Calculated properties

formula; space group; method; remark; result; measured
CoCaF6; R-3; r2SCAN+U; -; "isochoric molar heat capacity at 50 K 34.4 J/(mol K); isochoric molar heat capacity at 100 K 75.2 J/(mol K); isochoric molar heat capacity at 200 K 132.8 J/(mol K); isochoric molar heat capacity at 298 K 160.8 J/(mol K); isochoric molar heat capacity at 600 K 188.0 J/(mol K); isochoric molar heat capacity at 1000 K 195.2 J/(mol K)"; -
BeSiP2; I-42d; PBEsol; -; "lowest Γ-point phonon frequency excluding acoustic modes (imaginary reported as negative) 177.9 cm⁻¹; average linear thermal expansion coefficient at room temperature 3.550 ×10⁻⁶ K⁻¹; average Grüneisen parameter at room temperature 0.554; molar heat capacity at constant pressure and 300 K 75.00 J/(mol K); S_298.15 67.48 J/(mol K)"; -
amorphous Ge36Sb16Te31Se17; -; r2SCAN+rVV10; a learned potential made the glass; "vibrational entropy at 300 K 5.38 k_B per atom; phonon zero-point energy 21.9 meV per atom"; -
Zr3HfO8; I-42m; PBEsol; -; "average linear thermal expansion coefficient at room temperature 11.40 ×10⁻⁶ K⁻¹; average Grüneisen parameter at room temperature 2.264; molar heat capacity at constant pressure and 300 K 232.7 J/(mol K); S_298.15 229.7 J/(mol K)"; -
Ni2SrGe2; I4/mmm; PBEsol+DMFT; -; Sommerfeld coefficient 8.520 mJ/(mol K²); -
Sn2AuAgPd; P4/nmm; r2SCAN; -; "energy above the ground-state hull 115 meV per atom; cohesive energy per atom 3.53 eV/atom; density of states at the Fermi energy 0.34 per eV per atom; unrenormalized Sommerfeld coefficient γ_0 4.00 mJ/(mol K²); density 10.67 g/cm3; formation energy per atom including spin-orbit coupling -0.147 eV/atom"; -
Y8Si3SeS4; R-3m; r2SCAN; -; "energy above the ground-state hull 23 meV per atom; cohesive energy per atom 5.60 eV/atom; density of states at the Fermi energy 0.22 per eV per atom; unrenormalized Sommerfeld coefficient γ_0 8.2 mJ/(mol K²); density 4.48 g/cm3"; -
InPtSb; P4/nmm; r2SCAN; -; "energy above the ground-state hull 138 meV per atom; cohesive energy per atom 3.97 eV/atom; density of states at the Fermi energy 0.45 per eV per atom; unrenormalized Sommerfeld coefficient γ_0 3.18 mJ/(mol K²); density 10.52 g/cm3; formation energy per atom including spin-orbit coupling -0.414 eV/atom"; -
GaPd4Sc2Y; R-3m; r2SCAN; -; "energy above the ground-state hull 78 meV per atom; cohesive energy per atom 4.78 eV/atom; density of states at the Fermi energy 0.55 per eV per atom; unrenormalized Sommerfeld coefficient γ_0 10.40 mJ/(mol K²); density 7.73 g/cm3"; -
BaPtSi3; I4mm; r2SCAN; -; "superconducting gap Δ 0.30 meV; relative spread of the superconducting gap 48 %; London penetration length 52 nm; coherence length in the superconducting state 320 nm; Sommerfeld constant γ including the electron-phonon factor (1 + λ) 6.0 mJ/(K² mol of formula units); N_↑(E_F) + N_↓(E_F) 0.33 per eV per atom"; Sommerfeld coefficient 5.7 mJ/(mol K²) (BaNiSn3 type, heat capacity)
InNi3Sc4; R-3m; PBEsol+DMFT; -; Sommerfeld coefficient 12.616 mJ/(mol K²); -
RhS2Br12; R-3m; r2SCAN+rVV10; -; "energy above the ground-state hull 67 meV per atom; cohesive energy per atom 2.10 eV/atom; density of states at the Fermi energy 0.58 per eV per atom; unrenormalized Sommerfeld coefficient γ_0 20.4 mJ/(mol K²); density 3.62 g/cm3"; -
DyVO4; I41/amd; r2SCAN, harmonic; -; "ω_upper/ω_lower of the lowest phonon gap (r2SCAN, 1 if none) 1.51; ZPVE (r²SCAN) 71.7 meV per atom; lattice vibrational entropy (r2SCAN, T = 298 K) 120.6 J/(mol K)"; standard entropy 148.3 J/(mol K) (298.15 K, adiabatic calorimetry)
In9MgY2; P4/mmm; r2SCAN; -; "energy above the ground-state hull 26 meV per atom; cohesive energy per atom 2.98 eV/atom; density of states at the Fermi energy 0.43 per eV per atom; unrenormalized Sommerfeld coefficient γ_0 12.1 mJ/(mol K²); density 6.99 g/cm3"; -
Ni3Sn-type lanthanum trialuminide (LaAl3); -; r2SCAN; -; "energy above the ground-state hull 0.0 meV per atom; cohesive energy per atom 4.16 eV/atom; density of states at the Fermi energy 0.34 per eV per atom; unrenormalized Sommerfeld coefficient γ_0 3.20 mJ/(mol K²); density 4.07 g/cm3"; density 4.12 g/cm³ (X-ray density)
AuNi2Y2; Cmmm; r2SCAN; -; "energy above the ground-state hull 17 meV per atom; cohesive energy per atom 4.78 eV/atom; density of states at the Fermi energy 0.72 per eV per atom; unrenormalized Sommerfeld coefficient γ_0 8.50 mJ/(mol K²); density 8.59 g/cm3; formation energy per atom including spin-orbit coupling -0.600 eV/atom"; -